formula, space group, system, functional, remark, volume per atom [Å^3/atom], experiment
NbPV2, P42/n, -, r2SCAN meta-GGA, -, 14.1, -
CoI7TiY, C2/m, -, r²SCAN+U+rVV10, -, 35.8, -
CuGa3Pd4Sr2, P-4m2, -, r2SCAN meta-GGA, -, 19.6, -
Al4Co2Ir, R-3m, -, r2SCAN meta-GGA, -, 13.4, -
Ge3As4, P-43m, -, PET-OMAD-S (machine-learned potential), -, 22.7, -
CGe2Sn, Pmm2, -, SevenNet-l3i5 (machine-learned potential), doubtful: it relaxed to a cell whose proportions differ from the given one's by over 8%, 19.9, -
Ba3O8Sb2, R-3m, +2.4% (0001) biaxial strain, r2SCAN meta-GGA, -, 18.1, -
C3Zr4, C2/c, -, r2SCAN meta-GGA, -, 15.0, -
AgSbSe, Pnma, -, r²SCAN+rVV10, -, 28.9, -
GaN2NiTi4, P-6m2, -, r2SCAN meta-GGA, -, 12.3, -
CN2OSr2, Ibam, -, r2SCAN meta-GGA, -, 16.4, -
Sc5Si4, C2/m, -, HSE06 hybrid DFT, -, 18.7, -
Ge3Ho3Ir2, Cmcm, -, r2SCAN meta-GGA, -, 19.7, -
Ta7W, Cmmm, -, r2SCAN meta-GGA, -, 17.7, -
Ru2Si4Ti3V, Amm2, -, DFT (PBEsol), -, 14.1, -
Hf2NZn, R-3m, -1.2% (0001) biaxial strain, DFT (PBEsol), -, 14.9, -
InAl3P3Sb, Pmm2, +2% uniaxial strain along [001], MACE-MPA-0 (machine-learned potential), -, 24.2, -
CrMoO6Sr2, C2/m, -, r²SCAN+U, -, 12.1, -
MnO6Pd3, Cmmm, -, r²SCAN+U, -, 11.2, -
TiNbPd, P4/nmm, -, r2SCAN meta-GGA, -, 16.4, -
gold (Au), -, "ε_[001] = -1.5%, uniaxial", DFT (PBEsol), "doubtful: the k-mesh, or the interpolation on it, may be too coarse", 17.0, "unstrained Au (Fm-3m): volume 16.88 Å³/atom (293 K, diffraction)"
silver(II) sulfate (AgSO4), I-4, -, r2SCAN meta-GGA, -, 13.5, -
MnPd10, C2/m, -, DFT (PBEsol), -, 14.5, -
AuMg2Sn, P4/mmm, -, DFT-LDA, -, 19.6, -